formula	symmetry	system	method	remark	result	experiment
L21 MnRh2Ge (1 1 1) surface	-	terminated by half a layer of Mn, with Rh beneath	r2SCAN meta-GGA	-	tensile surface stress averaged over directions 2.7 N/m	-
Ga4Sr5Ba	#12	-	r2SCAN meta-GGA	metallic, and in good metals electrons carry most of the heat	bulk over shear modulus 1.97; longitudinal sound speed 3.18 km/s; transverse sound speed 1.75 km/s; mean sound speed 1.95 km/s; Debye temperature 176 K; minimum lattice thermal conductivity 0.34 W/(m K)	-
Ti2Si	Immm	on the lattice of Ti2Ga	HSE06 hybrid DFT	-	density of states within about 0.2 eV of the Fermi level 0.584 states/eV per atom; mean Fermi velocity 4.157 10⁵ m/s	-
TiN	#189	lattice parameters set to TiO values	SevenNet-0 (machine-learned potential)	-	lowest optical phonon at the zone centre (negative if imaginary) 99.84 cm⁻¹	-
Co3B7O13I	#161	-	r²SCAN+U	-	rms displacement at 298 K (I, c) 0.090 Å; rms displacement at 298 K (I, perpendicular to c) 0.088 Å	-
La3NS3	Pnma	(101) surface, ending in S (out of LaS2) over LaS (out of LaS2) and La	r2SCAN meta-GGA	-	outer atoms move out from slab middle (S) 0.07 Å	-
Sc7Sb	#225	-	r2SCAN meta-GGA	-	net spin moment (with spin-orbit coupling) 3.04 μB per formula unit	-
Bi7Se11	#166	-	optB88-vdW	-	magnetic moment 0.00 μB/atom	-
BiGa2O2(AsO4)	C2/c	holes	r²SCAN+SOC	-	Seebeck coefficient at 300 K (doping 1e+18 per cm³) 707 μV/K; Seebeck coefficient at 300 K (doping 1e+19 per cm³) 509 μV/K; Seebeck coefficient at 300 K (doping 1e+20 per cm³) 312 μV/K; Seebeck coefficient at 300 K (doping 1e+21 per cm³) 124 μV/K	-
InGaAlSb3	Imm2	-	r²SCAN+rVV10 and r²SCAN	signs depend on the cell's orientation	piezoelectric stress coefficient (e15) -0.14 C/m²; piezoelectric stress coefficient (e24) 0.12 C/m²; piezoelectric stress coefficient (e31) -0.13 C/m²; piezoelectric stress coefficient (e32) 0.14 C/m²; piezoelectric stress coefficient (e33) 0.00 C/m²	-
ReH2Cl6	C2/c	-	r²SCAN+rVV10	-	energy above hull 19 meV/atom; cohesive energy 3.04 eV/atom; density 3.37 g/cm³; formation energy with spin-orbit coupling -0.753 eV/atom	-
BaCaPt2Zn2	P-3m1	-	r2SCAN meta-GGA	-	states at the Fermi level per eV per atom of its element (Ba 5d) 0.39; states at the Fermi level per eV per atom of its element (Ca 3d) 0.25; states at the Fermi level per eV per atom of its element (Pt 5d) 0.14; states at the Fermi level per eV per atom of its element (Zn 3d) 0.006	-
Pd6CrV	#123	Ni on the Pd site (Ni_Pd) (next to 4 Cr and 8 Pd), substitution level 1/24	DFT (PBEsol)	-	density of states within about 0.4 eV of the Fermi level 1.046 states/eV per atom; spin polarisation near the Fermi level 58.14 %; net spin moment of the cell 14.22 μB; largest spin moment on one atom 3.039 μB	-
CrMnTlCl6	#149	-	r²SCAN+U+rVV10	-	energy above hull 35 meV/atom; density 3.58 g/cm³; formation energy with spin-orbit coupling -1.402 eV/atom	-
W3Mn20C6	R-3m	-	r2SCAN meta-GGA	-	volume 10.8 Å³/atom	-
VRbSe2	#70	-	r²SCAN+rVV10	-	energy above hull 64 meV/atom; cohesive energy 3.93 eV/atom; density 4.03 g/cm³	-
Ag2CaSiSe4	#121	-	SevenNet-0 (machine-learned potential)	-	lowest optical phonon at the zone centre (negative if imaginary) -46.82 cm⁻¹	-
Ca2Ba2P2Se	#139	mobile holes (h⁺)	r²SCAN+SOC	The undoped crystal's own electrons and holes change the coefficient by 10 μV/K or more up to 10¹⁸ per cm³ at 600 K and up to 10¹⁹ at 900 K, and the second set's often at heavier doping and lower temperature too. Those values, of which some even have their sign reversed, hang on the gap, and on giving electrons and holes the same relaxation time. r2SCAN usually makes a gap too narrow. HSE06 gives these bands a gap of 1.00 eV	Seebeck coefficient at 600 K (doping 1e+18 per cm³) 587 μV/K; Seebeck coefficient at 600 K (doping 1e+19 per cm³) 419 μV/K; Seebeck coefficient at 600 K (doping 1e+20 per cm³) 224 μV/K; Seebeck coefficient at 600 K (doping 1e+21 per cm³) 75 μV/K	-
BiLa6P2Te3	#12	-	r²SCAN+rVV10	-	resistivity times mean free path along worst axis 58.4 ×10⁻¹⁶ Ω m²	-
Mg8Sc3	#166	-	r2SCAN meta-GGA	-	elastic constant (C11) 103 GPa; elastic constant (C12) 22.9 GPa; elastic constant (C13) 12.5 GPa; elastic constant (C33) 111 GPa; elastic constant (C44) 26.9 GPa; elastic constant (C14) -18.2 GPa	-
Al5V2	#127	-	r2SCAN meta-GGA	-	nearest neighbours (V–Al) 2.67 Å; nearest neighbours (Al–Al) 2.73 Å	-
Pt5Ni2Mo	#55	-	r2SCAN meta-GGA	-	largest spin moment within a sphere 0.49 μB	-
V2YLaO8	#119	-	r2SCAN meta-GGA	-	shear modulus 42.5 GPa; Young's modulus 115 GPa; Poisson ratio 0.35; density 4.44 g/cm³; hydrostatic bulk modulus 122 GPa; universal anisotropy index 4.1	-
BaPdP2O7	Pnma	-	r2SCAN meta-GGA	-	distance to the next valence band 0.00 eV	-
AgK2Sb	#63	under uniaxial strain of -1.5% in the [100] direction	WC	-	volume 32.7 Å³/atom	unstrained AgK2Sb (C2221): volume 33.97 Å³/atom (diffraction)
Y2MgSnC	P4/mmm	119Sn Mössbauer spectrum	r2SCAN meta-GGA	-	isomer shift against CaSnO3 or SnO2 (Sn) 1.75 mm/s; quadrupole splitting (Sn) 0.33 mm/s; field gradient Vzz (Sn) -4.04 ×10²¹ V/m²; field gradient's asymmetry (Sn) 0.00	-
ZnCu2SiTe2Se2	#42	electron transport	r²SCAN+SOC	The undoped crystal's own electrons and holes change the coefficient by 10 μV/K or more up to 10¹⁸ per cm³ at 600 K and up to 10¹⁹ at 900 K, and the second set's often at heavier doping and lower temperature too. Those values hang on the gap, and on giving electrons and holes the same relaxation time. r2SCAN usually makes a gap too narrow. HSE06 gives these bands a gap of 0.85 eV	highest power factor over relaxation time (300 K) 2.6 ×10¹⁰ W/(m K² s); highest power factor over relaxation time (600 K) 11 ×10¹⁰ W/(m K² s); highest power factor over relaxation time (900 K) 23 ×10¹⁰ W/(m K² s)	-
C10H13ClN2O4S	C2/m	-	r²SCAN+rVV10	-	field gradient Vzz (S) 1.98 ×10²¹ V/m²; field gradient's asymmetry (S) 0.49; quadrupole coupling size (S) 3.32 MHz; highest NQR line (S) 1.72 MHz; field gradient Vzz (Cl) 35.5 ×10²¹ V/m²; field gradient's asymmetry (Cl) 0.09	-
CoLi2F4	#12	-	r²SCAN+U	-	hole mass (along b) 4.4 m_e	-
InScS3	#36	for T = 300 K	r²SCAN+rVV10	-	median speed (heat carriers along the worst direction) 1.7 km/s; median lifetime (heat carriers along the worst direction) 67 ps	-
CuCo3Y4	#25	-	r2SCAN meta-GGA	metallic, and in good metals electrons carry most of the heat	bulk over shear modulus 2.73; longitudinal sound speed 4.15 km/s; transverse sound speed 2.06 km/s; mean sound speed 2.31 km/s; Debye temperature 249 K; minimum lattice thermal conductivity 0.60 W/(m K)	-
Mn6NdGe6	#191	-	r2SCAN meta-GGA	4f levels left out	calculated band gap 0.00 eV	-